DFT results

compound; symmetry; system; method; remark; max. atomic spin moment ms [μB]; experimental value
Ba3Tb2O5Cl2; I4/mmm; +1.2% biaxial strain in the (110) plane; HSEsol; -; 5.858; -
rhombohedral CsTmS2; No. 166; +1% biaxial strain in the (0001) plane; LDA (VWN); -; 1.625; -
orthorhombic YMoO3; No. 62; (100) face, 11.8 Å film; HISS; not the ground state; 1.962; -
tetragonal Ti2Cr2FeBi2; No. 87; -; PBE; -; 2.080; -
RbNiC2N2Br; I4/mmm; -; r²SCAN+rVV10; -; 1.605; -
tetragonal Sr2FeAlO6; No. 123; point defect Si_Al, 1 in 4; PBEsol; -; 2.457; -
ilmenite NiTiO3; -; -0.5% uniaxial strain along [0001]; SCAN+rVV10; not the ground state; 1.664; unstrained NiTiO3 (R-3): ordered moment = 2.25 μB (powder, for Ni, neutron diffraction)
tetragonal FeN; No. 139; -; HSE03; -; 3.677; -
rhombohedral CsErS2; No. 166; -; r2SCAN; -; 2.795; -
trigonal Ca2MnI6; No. 162; at 2 GPa; r²SCAN+rVV10; -; 4.465; -
rhombohedral CsOsBr6; No. 166; at 4 GPa; vdW-DF2; -; 1.855; -
trigonal ZrVBr6; No. 162; at 1.5 GPa; LDA; -; 2.196; -
orthorhombic MnFePtNi; No. 47; -; PBEsol; -; 2.778; -
trigonal NaFeAlH6; No. 149; point defect F_i⁰, 72-atom cell; r2SCAN; doubtful: the cell's symmetry or starting geometry may have kept it from a lower structure; 0.150; -
monoclinic Ba2CuNiO4; No. 12; -3% biaxial strain in the (001) plane; TASK; -; 0.517; -
K2AgMnBr6; C2/m; spins ferromagnetic; LDA; -; 3.741; -
Al8P7As; Amm2; neutral P vacancy (site 2 of 5), 32-atom cell; LDA; -; 0.054; -
monoclinic VTaO4; No. 13; -; r2SCAN; -; 1.635; -
triclinic C10H6Cl2CuI4N2; No. 2; -; r²SCAN+D3(BJ)-ATM; -; 0.577; -
rhombohedral Fe2GaAsO6; No. 146; -; PBE+U; -; 4.250; -
monoclinic CrRh2Te4; No. 12; (110) face, 3.8 Å film; HSE06; -; 3.636; -
monoclinic GdSiO; No. 12; -; SCAN+rVV10; -; 6.830; -
tetragonal EuOBr; No. 129; -; HSE06; -; 5.960; -
monoclinic FeZrBr6; No. 12; point defect S_Br (site 2 of 2), 1 in 24; LDA; doubtful: the run may have ended in a false, metastable or unconverged electronic or spin state; 3.350; -